calcium zinc oxysulfide [P6_3mc, hexagonal] / r²SCANh / calculated direct band gap: 3.82 eV / ρ_calc: 3.68 g/cm³ / decomposition energy (negative if stable): 36 meV/atom; vs lab value: band gap 3.7 eV (experimental value quoted from Sambrook et al. 2007), density 3.66 g/cm³ (hexagonal, calculated from lattice parameters)
Sr2AlSbO6 [I4/m] / HSE / calculated direct band gap: 4.28 eV / ρ_calc: 5.97 g/cm³ / decomposition energy (negative if stable): -3 meV/atom
ZrRb2Br6 [Fm-3m, cubic] / r²SCAN / calculated direct band gap: 3.10 eV
LiCu3Tc2O6 [P-1] / r²SCAN+rVV10 / calculated direct band gap: 1.03 eV
Cs2LuAuBr6 [Fm-3m] / r²SCAN+rVV10 / calculated direct band gap: 2.38 eV
SiHS [I4_1, tetragonal] / HSE / calculated direct band gap: 4.38 eV
potassium trifluorochromate(II) [C2/m, monoclinic] / r²SCAN+U / calculated direct band gap: 2.10 eV
In2NO2Cl5 [C2, monoclinic] / HSE / calculated direct band gap: 4.68 eV
ordered YBr0.5Cl2.5 [Pm, monoclinic] / HSE / calculated direct band gap: 4.99 eV
tetragonal sodium tetrathiophosphate / HSE / calculated direct band gap: 3.37 eV; vs lab value: band gap 4.05 eV (powder, UV-vis diffuse reflectance)
cubic tripotassium hexafluoroaluminate / HSE / calculated direct band gap: 8.83 eV
rhombohedral cadmium monouranate / r²SCAN / calculated direct band gap: 2.50 eV
CaMn2O4 [Fddd] / HSE / calculated direct band gap: 3.72 eV / ρ_calc: 4.28 g/cm³; vs lab value: CaMn2O4 (marokite, Pbcm): density 4.64 g/cm³ (single crystal)
VRbN2 [Cmce, orthorhombic] / r²SCAN / calculated direct band gap: 1.51 eV
MnRb2F5 [P4/mmm, tetragonal] / r²SCAN+U / calculated direct band gap: 2.25 eV
AgNbO3 [Pmc21] / HSE / calculated direct band gap: 3.32 eV; vs lab value: AgNbO3 (Pbcm): band gap 2.8 eV (polycrystal, UV-vis absorption)
barium hexaselenodiphosphate(IV) [P2_1/c, monoclinic] / HSE / calculated direct band gap: 3.23 eV
ZnCs2BrCl3 [P2_1/m, monoclinic] / HSEsol / calculated direct band gap: 5.75 eV / ρ_calc: 3.50 g/cm³ / decomposition energy (negative if stable): 12 meV/atom
CuCs2SbSe4 [Fddd, orthorhombic] / HSE / calculated direct band gap: 1.47 eV
h-boron nitride / HSE / calculated direct band gap: 5.97 eV; vs lab value: BN (hexagonal layered, P63/mmc): smallest direct gap 6.36 eV (film, 300 K, photocurrent excitation spectroscopy)
ordered Rb0.5K0.5Te [P-6m2, hexagonal] / HSE / calculated direct band gap: 1.59 eV
BeSiP2 [I-42d, tetragonal] / HSE / calculated direct band gap: 1.85 eV / ρ_calc: 2.48 g/cm³ / decomposition energy (negative if stable): -148 meV/atom
FeLi4O5 [P-1, triclinic] / r²SCAN / calculated direct band gap: 0.87 eV
CsBiFe2O5 [P2/c] / r²SCAN+U / calculated direct band gap: 3.03 eV
W3Ca2Rb2O12 [P2_12_12_1, orthorhombic] / HSE / calculated direct band gap: 6.41 eV
Tm4Nb2O11 [Cm] / GGA-PBE (remark: 4f levels left out) / calculated direct band gap: 3.35 eV
CuGaO2 [Pna21] / HSE / calculated direct band gap: 1.56 eV; vs lab value: band gap 1.47 eV (powder, diffuse reflectance absorption edge)
TiO(SO4) [P4/n] / HSE / calculated direct band gap: 5.17 eV
CuLi5O4 [P-1, triclinic] / HSE / calculated direct band gap: 2.83 eV
elpasolite caesium lithium yttrium chloride / PBE0 / calculated direct band gap: 7.15 eV / ρ_calc: 3.26 g/cm³; vs lab value: band gap 7.5 eV (estimate from optical spectroscopy), density 3.31 g/cm³
spinel mercury thioindate / HSE / calculated direct band gap: 1.78 eV; vs lab value: smallest direct gap 1.75 eV (optical reflection)
Pt3Cs2Po4 [C2/m, monoclinic] / HSE / calculated direct band gap: 1.13 eV